According to r2SCAN, orthorhombic BaFe₂Se₃ [Pmc2₁, no. 26] has a mean field temperature of 1360 K, a Curie Weiss temperature of 172 K, a magnon bandwidth of 334 meV and a fastest magnon speed of 46 km/s. Measurements on BaFe2Se3 (Pnma) find a highest magnon energy of 198 meV (the centre of the highest band, at 5 K, by inelastic neutron scattering, on a powder).
According to r2SCAN, tetragonal ScNi₂Si₃ [I4/mmm, no. 139] has a mean field temperature of 218 K, a Curie Weiss temperature of 218 K and a magnon bandwidth of 497 meV.
At the r²SCAN+U+rVV10 level, monoclinic Al₂TiCl₈ [P2₁/c, no. 14] shows a mean field temperature of 4.0 K and a Curie Weiss temperature of -4.0 K.
According to r²SCAN+U, tetragonal Fr₂MoF₅ [P4/mmm, no. 123] has a mean field temperature of 84 K, a Curie Weiss temperature of -85 K, a magnon bandwidth of 14 meV, a fastest magnon speed of 9.1 km/s and a slowest magnon speed of 0.12 km/s.
At the r2SCAN level, orthorhombic Rb₂CoO₃ [Cmce, no. 64] shows a mean field temperature of 1040 K, a Curie Weiss temperature of -1040 K, a magnon bandwidth of 119 meV, a fastest magnon speed of 53 km/s and a slowest magnon speed of 4.9 km/s.